Simulation summary

We ran r2SCAN+rVV10 on Bi3LaSe6 (space group P2_1/m) and found that its calculated density is 7.04 g/cc, its energy relative to the most stable decomposition products is 3 meV per atom and its cohesive energy of the solid is 3.72 eV atom⁻¹.
When CsYVBr6 (space group P312) is calculated with HSE06, the calculated direct band gap is 4.15 eV.
We ran r2SCAN+rVV10 on orthorhombic SrBi2Ta2O9 (100) with a tetragonal WO3 (001) overlayer and found that its minimum atom–atom distance between film and substrate is 1.95 Å.
In experiments on ZrSiO4 (zircon, I41/amd), the refractive index is 1.926 (at 589 nm, natural mineral). We ran HSE06+BSE on reidite (ZrSiO4) (space group I4_1/a) and found that its binding energy E_b of the lowest-energy direct exciton is 0.924 eV, its E_opt (first bright exciton) is 5.137 eV and its BSE refractive index at 589 nm is 2.031.
When Na5VCl8 (space group Cmmm) is calculated with r2SCAN+U+rVV10 shifted to the HSE06 gap, the refractive index at 589 nm for light polarized along a is 1.68, the b-axis refractive index at 589 nm is 1.63 and the RI at 589 nm (along c) is 1.69.
We ran HSE06 on Hg2Cd2Se3S (space group Pm) and found that its calculated smallest valence-to-conduction band gap at the same k-point is 0.749 eV and its median optical transition energy E_med is 5.087 eV.
Measurements on Ge2Sb2Te5 (metastable rock salt, Fm-3m) find a work function of 5.1 eV (film, (111) face, laser photoemission). We ran r2SCAN+rVV10 on hexagonal Ge2Sb2Te5 (01-11) (Te termination above Ge) and found that its electron work function is 4.62 eV.
We ran r2SCAN on Au3Ag3Mg10 (space group P-62m) and found that its principal EFG component V_zz at the Ag site is -2.24 ×10²¹ V/m².
When Ag4Nb (space group I4/m) (-1% biaxial strain parallel to (001)) is calculated with HSE06, the frequency of the lowest Γ-point optical mode (negative values denote imaginary frequencies) is 114.9 1/cm.
When NbCoCa2O6 (space group P2_1/c) is calculated with r2SCAN+U shifted to the HSE06 gap, the long-wavelength index of refraction is 2.25, the high-frequency dielectric constant is 5.04, the refractive index at a wavelength of 589 nm is 2.33, the birefringence Δn at long wavelengths is 0.010, the double refraction for 589 nm light is 0.013 and the V-number is 19.
When ScYCa (space group C2/m) is calculated with r2SCAN, the 4d orbital population per Y atom (occupied states) is 2.2, the centre of gravity of the occupied Y 4d states with respect to the Fermi energy is -0.85 eV, the 3d orbital population per Sc atom (occupied states) is 1.8 and the centre of gravity of the occupied Sc 3d states with respect to the Fermi energy is -0.73 eV.
When α-KNO3 (space group Pnma) is calculated with LDA, the calculated energy gap is 2.81 eV.
We ran r2SCAN on InCe2Ge2 (space group P4/mbm) and found that its relative change in magnetic moment per unit volumetric strain, (dM/M)/(dV/V) is 0.69 and its bulk modulus is 58.6 GPa.
When Ru2Sr2O7 (space group Fd-3m) is calculated with r2SCAN, the net magnetic moment μ is 0.02 μ_B/atom.
When GaRu4Nb3 (space group R-3m) is calculated with r2SCAN, the orbital-resolved DOS at E_F for Nb 4d (eV⁻¹ per Nb atom) is 0.78, the orbital-resolved DOS at E_F for Ru 4d (eV⁻¹ per Ru atom) is 0.77, the orbital-resolved DOS at E_F for Ga 4s (eV⁻¹ per Ga atom) is 0.042 and the orbital-resolved DOS at E_F for Ga 4p (eV⁻¹ per Ga atom) is 0.081.
We ran PBEsol on OsSi4P4 (space group P1) (ε_[010] = +1.5%, uniaxial) and found that its ε_s is 18.7.